Simulation summary

Q: What does HSE06 give for PN2H [C2]?
A: The computed least direct gap is 5.39 eV.

Task: estimate the HSE06 result for Nowotny–Juza LiMgAs.
Answer: computed least direct gap 2.49 eV

Task: estimate the HSE06 result for K2PtAs2 (potassium platinum arsenide) [No. 63].
Answer: computed least direct gap 1.89 eV

Task: estimate the HSE06 result for Ga2As2Te5 [No. 164].
Answer: computed least direct gap 0.71 eV

Task: estimate the PBE result for Hf3N4 [P-43m].
Answer: computed least direct gap 2.24 eV
As measured, Hf3N4 (cubic (c-Hf3N4), I-43d) has a band gap of 1.8 eV.

Q: What does HSE06 give for Na2HgO2 (sodium mercury oxide) [No. 139]?
A: The computed least direct gap is 2.99 eV.

Q: What does PBE give for NaB3O5 [No. 9]?
A: The computed least direct gap is 5.67 eV.

Q: What does HSE06 give for Ba3UN4 (barium uranium nitride) [No. 42]?
A: The computed least direct gap is 1.82 eV.

Q: What does HSE06 give for NaO2H [Cm]?
A: The computed least direct gap is 5.10 eV, the density is 2.34 g/cm³ and the energy above competing phases is 179 meV/atom.

Task: estimate the HSE06 result for MoNCl3 [P42nm].
Answer: computed least direct gap 2.89 eV

Q: What does HSE06 give for β-tridymite SiO2 [No. 194]?
A: The computed least direct gap is 7.16 eV, the density is 1.97 g/cm³ and the energy above competing phases is 11 meV/atom.
Experiment gives SiO2 (P63/mmc) a density of 2.2 g/cm³ (high tridymite, high-temperature form). Experiment gives SiO2 (P42/mnm) an optical gap of 8.75 eV (single crystal, 290 K, optical absorption threshold).

Q: What does HSE06 give for Ba4ZrO6 [R-3c]?
A: The computed least direct gap is 4.58 eV.

Q: What does PBEsol give for Tl2BaCl4 [I4/mmm]?
A: The computed least direct gap is 3.34 eV.

Task: estimate the r²SCAN+rVV10 result for LiVI3 [R-3].
Answer: computed least direct gap 2.11 eV

Q: What does HSE06 give for KLiSe (potassium lithium selenide) [No. 129]?
A: The computed least direct gap is 3.55 eV.

Task: estimate the PBE result for CaY2O4 (calcium yttrium oxide) [No. 227].
Answer: computed least direct gap 4.35 eV

Q: What does HSE06 give for PtRhTe2I2 [C2/m]?
A: The computed least direct gap is 1.04 eV.

Task: estimate the r²SCAN+rVV10 result for LiAgO [I4/mmm].
Answer: computed least direct gap 2.07 eV

Task: estimate the HSE06 result for KB2F7 [No. 5].
Answer: computed least direct gap 10.94 eV

Q: What does PBE give for NaI (sodium iodide) [No. 194]?
A: The computed least direct gap is 3.52 eV.
Experimentally, NaI (Fm-3m) has a band gap of 5.9 eV (at an uncertain temperature).

Task: estimate the r²SCAN0 result for CaThF6 (calcium thorium fluoride) [No. 187].
Answer: computed least direct gap 9.12 eV, density 6.28 g/cm³ and energy above competing phases 85 meV/atom

Task: estimate the HSE06 result for La2MnRhO6 (lanthanum manganese rhodium oxide) [No. 12].
Answer: computed least direct gap 1.60 eV

Q: What does HSEsol give for pyrite-type MgTe2 [Pa-3]?
A: The computed least direct gap is 1.81 eV, the density is 5.43 g/cm³ and the energy above competing phases is -45 meV/atom.

Task: estimate the r2SCAN result for AgZrS2 [P63/mmc].
Answer: computed least direct gap 0.71 eV

Task: estimate the PBEsol result for Rb3K7Cd3O8 (rubidium potassium cadmium oxide) [No. 8].
Answer: computed least direct gap 1.17 eV

Q: What does r²SCANh give for Ba2ZnAs2 (barium zinc arsenide) [No. 72]?
A: The computed least direct gap is 1.50 eV, the density is 5.29 g/cm³ and the energy above competing phases is -67 meV/atom.

Q: What does HSE06 give for intermetallic RbCaBi [No. 129]?
A: The computed least direct gap is 1.63 eV.

Q: What does HSE06 give for Nb3SeBr7 [No. 156]?
A: The computed least direct gap is 1.55 eV.

Q: What does HSEsol give for Cs2RbI3 (cesium rubidium iodide) [No. 63]?
A: The computed least direct gap is 4.76 eV and the density is 4.18 g/cm³.

Task: estimate the HSE06+D3 result for SnS2 (tin sulfide) [No. 59].
Answer: computed least direct gap 1.15 eV, computed band gap with spin-orbit coupling 0.91 eV, density 4.60 g/cm³ and energy above competing phases 79 meV/atom
Measurements on SnS2 (P-3m1) find a smallest direct gap of 2.88 eV (optical measurement), a band gap of 2.2 eV (298 K, direct) and a density of 4.47 g/cm³.

Task: estimate the r²SCAN+U result for RbMnCl3 (rubidium manganese chloride) [No. 194].
Answer: computed least direct gap 4.53 eV

Task: estimate the HSE06 result for BeGa2O4 [P21/m].
Answer: computed least direct gap 4.84 eV